Calculations on As3Ba3NbSe (Pnma, orthorhombic) with r2SCAN+rVV10 yield a mean atomic volume of 32 Å^3/atom.

With PBEsol, we obtain for ZnO (zinc(II) oxide) (F-43m, cubic) (+1% isotropic strain within the (111) plane) a polycrystalline longitudinal elastic wave velocity vl of 5.837 km s⁻¹, a transverse acoustic velocity vT in polycrystalline form of 2.662 km s⁻¹ and a ΘD (elastic) of 391.2 K. Experiment gives unstrained ZnO (P63mc) a longitudinal speed of sound of 6340 m/s. Experiment gives unstrained ZnO (wurtzite, P63mc) a transverse speed of sound of 2945 m/s, or 2.945 km/s and a Debye temperature of 416 K (extrapolated to 0 K).

Calculations on ErILuNi2 (P63mc, hexagonal) with r2SCAN (remark: 4f moments left out) yield a total magnetic moment per atom of 0.0 μB per atom.

Calculations on CHfNTi (P4/mmm, tetragonal) with LDA yield a lowest ω_opt(Γ) (< 0 if imaginary) of 231.8 cm⁻¹.

Calculations on BaPtGe (P213) with r2SCAN yield a mean atomic volume of 26 Å^3/atom. In the lab, it shows a volume of 25.59 Å³/atom (diffraction).

Calculations on AlBaGe (P63/mmc, hexagonal) with rev-vdW-DF2 yield a mean atomic volume of 28 Å^3/atom.

Calculations on Al2O7Si2 (P-31m, trigonal) with HSE06 yield an εs of 6.

With r2SCAN0, we obtain for F3LiSr (R-3c, rhombohedral) a calculated band gap of 11.3 eV.

Calculations on GeLuPt (Pnma, orthorhombic) with r2SCAN yield a ρ of 13.24 g/cm³, an E_compound − E_competing phases of -81 meV/atom, an atomisation energy per atom of 5.81 eV per atom and a Fermi-level density of states of 0.34 per eV per atom.

With r2SCAN+rVV10, we obtain for CsIF (I4/mmm) a mean atomic volume of 33 Å^3/atom.

Calculations on KMn2AuP2 (I4mm) with r2SCAN+rVV10 yield a maximum on-site magnetic moment of 3.80 μ_B, a magnetization of 0.00 T and an E(lowest non-FM order) − E(FM) of -517 meV per magnetic atom.

Calculations on SrZrO3 (P4/mbm) with PBE0@PBE yield a calculated band gap of 5.9 eV.

With PBEsol, we obtain for Ba4O12SnW2 (R-3m, rhombohedral) (remark: without LO-TO splitting) a maximum zone-center phonon frequency (no LO-TO splitting) of 850 cm⁻¹.

With PBE, we obtain for AlHO2 (Pmn21, orthorhombic) (-1.5% isotropic strain within the (001) plane) a mean atomic volume of 7 Å^3/atom. Measurements on unstrained AlHO2 (Pmn21) find a volume of 7.05 Å³/atom (diffraction).

With r2SCAN, we obtain for CaHf2O6Yb (P21/m, monoclinic) a ρ of 8.71 g/cm³, an E_compound − E_competing phases of 0 meV/atom and an atomisation energy per atom of 7.02 eV per atom.

With PBEsol+D3(BJ), we obtain for Al3NP2 (P3m1) a lowest ω_opt(Γ) (< 0 if imaginary) of 82.78 cm⁻¹.

Calculations on AlLi3Pt4 (P-6m2, hexagonal) with r2SCAN yield a formation energy from the elements of -0.7 eV per atom.

Calculations on BaIn2Te4 (Cccm, orthorhombic) with r2SCAN+rVV10 yield a formation energy from the elements of -1.0 eV per atom.

Calculations on HfZrO4 (Pc) (+2% biaxial strain in the (010) plane) with PBE yield an electron effective mass m* of 1.94 m_0.

Calculations on zinc-blende boron phosphide (F-43m, cubic) (3 GPa) with GLLB-SC yield a directionally averaged hole effective mass (harmonic mean) of 0.284 m_0.

Calculations on Cl6Ni2Pd (P-3m1, trigonal) with r2SCAN yield a mean atomic volume of 22 Å^3/atom.

With PBE, we obtain for ScGe (scandium monogermanide) (Pm-3m, cubic) a ρ of 5.01 g/cm³, an E_compound − E_competing phases of 296 meV/atom, an atomisation energy per atom of 4.46 eV per atom and a Fermi-level density of states of 1.33 per eV per atom.

With r2SCAN, we obtain for BiF7Ra2 (Cm, monoclinic) a mean atomic volume of 18 Å^3/atom.

Calculations on ScN6 (P63/m) with r2SCAN yield an energy width ΔE of the transparent range above the lowest plasmon resonance of 0.00 eV, an energy width of the hyperbolic regime of 0.00 eV, a chroma of 10, a lightness L* of 69, a CIELAB red–green component of -10 and a yellowness (b*) of -3.

With rev-vdW-DF2, we obtain for F3SbSr2Te2 (P4/nmm, tetragonal) a calculated minimum direct band gap of 0.20 eV.

Calculations on BeH2NiTa4 (I422, tetragonal) with r2SCAN yield a formation energy from the elements of -0.2 eV per atom.

Calculations on half-Heusler GePdZr with r2SCAN yield a formation energy from the elements of -0.9 eV per atom.

With HSE (33% exact exchange) defect and phase energies with PBEsol corrections in mass action, we obtain for beryllium-doped GaAs with a dopant concentration of 10^17.6 cm⁻³, grown at 600 °C and anion share 0.5 (remark: in holes, at the solubility limit) a log10 of the doping limit in cm⁻³ of 19.53.

With r2SCAN, we obtain for Co2NiP6 (P21/c, monoclinic) a ρ of 5.07 g/cm³, an E_compound − E_competing phases of 17 meV/atom, an atomisation energy per atom of 4.32 eV per atom and a Fermi-level density of states of 0.03 per eV per atom.

Calculations on C2O2Tl (C2/m, monoclinic) with r2SCAN yield a formation energy from the elements of -0.7 eV per atom.

With HSE06, we obtain for GaN3Sc2 (P-3m1, trigonal) a calculated band gap of 1.9 eV.

With r2SCAN, of the electrons alone, at long wavelengths, we obtain for HgAlS2 (P21/c) a double refraction of 0.310 and a refractive index n of 2.487.